PBEsol gives zinc-blende beryllium selenide (+1.5% uniaxial strain along [111]) a lowest optical phonon at the zone centre (negative if imaginary) of 493.7 cm⁻¹, a mean lattice thermal conductivity at 300 K of 102.8 W/(m K), a lattice thermal conductivity across the c axis at 300 K of 103.5 W/(m K), a lattice thermal conductivity along the c axis at 300 K of 101.2 W/(m K) and a mean lattice thermal conductivity at 300 K with a single isotope of each element of 246.6 W/(m K).
r2SCAN+rVV10 predicts that LiGeSbTe3 (space group R3m, #160) (remark: without LO-TO splitting) has a highest zone-center phonon of 313 cm⁻¹.
PBE predicts that a sheet of VPO3 (two layers, turned 180°, O over O) (remark: doubtful: the run may have ended in a false, metastable or unconverged electronic or spin state) has a largest spin moment on one atom of 1.157 μB.
r²SCAN gives LuNiPH (space group P4/nmm, #129) a density of 9.02 g/cm³, a cohesive energy of 4.67 eV/atom and a states at Fermi level of 0.47 per eV per atom.
PBEsol against the same mixture gives Lu2NiGe3 (space group P6/mmm, #191) (compare: mixture) an energy in PBEsol above the mixture of its competing phases of 65 meV per atom.
r²SCAN predicts that alamosite (lead metasilicate) has a formation energy of -2.37 eV per atom. When it is measured, the formation enthalpy is -1146 kJ/mol, or -2.375 eV/atom (monoclinic).
r2SCAN+rVV10 predicts that YHfPt2 (space group Pmmn) has a calculated band gap of 0.00 eV.
r²SCAN gives γ-titanium aluminide (space group P4/mmm, #123) (at 2 GPa) a resistivity times mean free path, ρλ (in the basal plane) of 8.421 10⁻¹⁶ Ω m² and a resistivity times mean free path, ρλ (along c) of 10.59 10⁻¹⁶ Ω m².
a learned potential, quasi-harmonic to first order, on a structure that the potential relaxed and DFT didn't predicts that Na2Sr2SnO5 (space group C2) has a mean linear thermal expansion at 300 K by a learned potential of 11.8 10⁻⁶/K, a mean linear thermal expansion from 300 to 1000 K by a learned potential of 13.1 10⁻⁶/K, a mean Grüneisen parameter at 300 K by a learned potential of 1.12 and a thermal pressure coefficient at 300 K by a learned potential of 2.66 MPa/K.
r2SCAN+rVV10 predicts that Ga3Sb2As (space group Cmc21, #36) has a volume of 26.4 Å³ per atom.
HSE06@PBE predicts that MgSO4 (space group I-4) has a calculated band gap of 7.45 eV.
PBE gives Na2ZnI4 (space group P21, #4) a calculated least direct gap of 3.14 eV.
r2SCAN+rVV10 gives TlCl3 (space group P63/m) an energy above competing phases of 96 meV/atom.
r2SCAN+U predicts that Ni2InSbO6 (space group R3) has a calculated least direct gap of 2.08 eV.
r²SCAN gives wurtz-stannite AgCd2GaS4 a volume of 23.5 Å³ per atom. Experimentally, it has a volume of 23.30 Å³/atom (293 K, diffraction).
r2SCAN+U gives MnFeSiO4 (space group P21, #4) a largest atomic moment of 4.20 μB, a magnetisation of 0.00 T and a lead of parallel spins over the best other order of -25 meV per magnetic atom.
r²SCAN predicts that HfMoB4 (space group P6/mmm, #191) has a density of 9.47 g/cm³, an energy above competing phases of 99 meV/atom and a states at Fermi level of 0.35 per eV per atom.
r²SCAN gives InGaAlAs3 (space group Imm2, #44) a hole mass (harmonic mean over directions) of 0.157 m_e.
an estimate of Eu²⁺'s light (r2SCAN+U ΔSCF and a learned potential's force constants) gives Sr6Mg7H26 (space group C2/m, #12) an estimated Stokes shift of Eu²⁺ of 0.78 eV and an estimated width of Eu²⁺'s emission band at 300 K of 415 meV.
PBEsol predicts that the (010) VMoGe4 surface (space group P21/m, #11) (6.9 Å film) has a work function of 4.61 eV.
r²SCAN gives RbBiO3 (space group Pm-3m, #221) a magnetic moment of 0.00 μB per atom.
EAM (force field) predicts that ZrTaW2Mo4 (space group R-3m, #166) has a lowest optical phonon at the zone centre (negative if imaginary) of 111.3 cm⁻¹.
HSE06 gives TlInS2 (thallium indium disulfide) (space group R-3m, #166) a calculated band gap of 1.17 eV. In experiments on TlInS2 (C2/c), the band gap is 2.2 eV (indirect).
r²SCAN gives TlBa2Ta3O10 (space group P4/mmm) an electron effective mass of 0.45 electron masses.